Simulation summary

* AsCe₂NO (space group P3m1, no. 156): r2SCAN electrons per atom (filled shells, As 4p) 3.6, band centre from the valence band top (filled shells, As 4p) -1.17 eV, electrons per atom (filled shells, O 2p) 4.6, band centre from the valence band top (filled shells, O 2p) -4.17 eV, electrons per atom (filled shells, N 2p) 3.7, band centre from the valence band top (filled shells, N 2p) -2.28 eV
* CrGe₂LiO₆ (space group P2₁/c, no. 14): MS2 spin moment of Cr 2.34 μB; vs experiment: ordered moment = 2.33 μB (for Cr)
* As₂Cs₂O₅ (space group P1, no. 1): r2SCAN electron density of states mass 1.4 m_e, effective density of conduction states at 300 K 4.3e+19 per cm³, distance to the next conduction band 0.51 eV, hole mass 5.6 m_e, hole density of states mass 6.3 m_e, effective density of valence states at 300 K 4e+20 per cm³
* CaS₃V (space group Pnma, no. 62): PBEsol volume 18 Å³/atom
* AsSn₂Th₆ (space group P6̄2m, no. 189): r2SCAN, with independent particles film's extinction coefficient k at 365 nm 2.50, film's refractive index n at 365 nm 2.11
* BBa₃N₃ (space group P6₃/m, no. 176): r2SCAN volume 22 Å³/atom
* GeSbScSe₄ (space group R3m, no. 160): rVV10 volume 26 Å³/atom
* GeSSe₂Sn₂ (space group Cm, no. 8): PBEsol bulk modulus 45 GPa
* Fe₂TaTe₃ (space group P2₁/m, no. 11), at 300 K: r2SCAN+rVV10 frequency below which heat is carried (50%) 30 cm-1, frequency below which heat is carried (90%) 68 cm-1
* β-GaS: sX-LDA volume 21 Å³/atom; vs experiment: volume = 21.57 Å³/atom (diffraction)
* (111) Fe₅Ga₃Ge₂ surface (space group Cmcm, no. 63): r2SCAN surface energy 1.5 J/m2
* Ba₂CuIn₃Pt₄ (space group P4̄m2, no. 115): r2SCAN reflectance (450 nm) 48 %, reflectance (550 nm) 51 %, reflectance (633 nm) 57 %, reflectance (650 nm) 58 %
* As₄Cd₂Ge (space group Pnma, no. 62), at 300 K: r2SCAN lattice thermal conductivity within one 100 nm grain (a) 1.1 W/(m K), lattice thermal conductivity within one 100 nm grain (b) 2.0 W/(m K), lattice thermal conductivity within one 100 nm grain (c) 1.4 W/(m K)
* ZnTi(BO3)2 (space group P21/c), interstitial H: r2SCAN with HSE06 band edges (remark: further charges may be stable) unpaired electrons (charge +1) 0.00, unpaired electrons (charge 0) 1
* Cu3Au(111) on ZrO2(101) (tetragonal zirconia structure): r2SCAN+rVV10 (remark: this method failed a lab check: a work of adhesion's change between two substrates) work of separation 0.83 J/m², work of adhesion (at most twice the metal's surface energy) 0.83 J/m², contact angle 119 degrees
* BiCuS₄Zr (space group Imma, no. 74), at 2 GPa: r2SCAN lowest optical phonon at the zone centre (negative if imaginary) 39.56 cm⁻¹
* BiCa₂O₆Y (space group R3, no. 146): HSE06 theoretical band gap 3.8 eV
* CaMn₄Si₄Zr (space group P4/mmm, no. 123): r2SCAN nearest neighbours (Si–Si) 2.34 Å, nearest neighbours (Mn–Si) 2.36 Å, nearest neighbours (Zr–Si) 2.94 Å, nearest neighbours (Ca–Si) 2.98 Å
* ordered Ti₃ZnAl₁.₅In₀.₅ (space group I4mm, no. 107): r2SCAN+SOC (remark: doubtful: it includes the strain energy of another functional's geometry) energy of mixing from Ti3ZnAl2 and Ti3ZnIn2 in the P4/mmm structure 3.256 meV/atom
* C₁₀H₈N₈Pt (space group C2/c, no. 15): HSE06 theoretical band gap 2.9 eV
* NaCO3 (space group R-3c): HSE06 (remark: without LO-TO splitting) top optical phonon 1467 cm-1
* LaNb₃O₉ (space group Pna2₁, no. 33): PBEsol theoretical least direct gap 2.15 eV
* CaCr2F10 (space group C2): r2SCAN+U electron mass (along a) 16 m_e, electron mass (along b) 25 m_e
* palladinite (OPd): HSE06 with spin-orbit coupling excess of the least direct gap over the band gap by HSE06 with spin-orbit coupling 0.00 eV, narrowing of HSE06's band gap by spin-orbit coupling 0.06 eV
* BaCu₄FeLa₄O₁₃ (space group P4/m, no. 83): r2SCAN energy of formation -2.4 eV/atom
* CoK₂O₁₂P₄ (space group Cc, no. 9): r2SCAN+U electrons per atom (filled shells, O 2p) 5.0, band centre from the valence band top (filled shells, O 2p) -3.69 eV
* Na2ZnGe (space group Cmcm): r2SCAN net moment 0.0 μB/atom
* BaNb₂O₄ (space group Pmmn, no. 59): r2SCAN+rVV10 with independent particles and HSE06's gap spread of the onset of absorption between polarisations 0.39 eV, electronic permittivity by independent particles 7.67, limiting solar efficiency of a film 500 nm thick 28.0 %, absorption coefficient at 589 nm 6.50 per μm
* BiBr₅Hg (space group C2/c, no. 15): r2SCAN+rVV10 field gradient Vzz (Bi) -20.5 ×10²¹ V/m², field gradient's asymmetry (Bi) 0.31, quadrupole coupling size (Bi) 209 MHz, highest NQR line (Bi) 34.6 MHz
* Co₂FeTa₂V (space group C2/m, no. 12): r2SCAN lowest optical phonon at the zone centre (negative if imaginary) 109.8 cm⁻¹
* delafossite CuAlO2 (space group R-3m): r2SCAN+U bulk modulus 185 GPa; vs experiment: bulk modulus = 200 GPa (high-pressure X-ray diffraction)
* Au₁₀InSr (space group Pmmm, no. 47): r2SCAN resistivity times mean free path along worst axis 21.4 ×10⁻¹⁶ Ω m²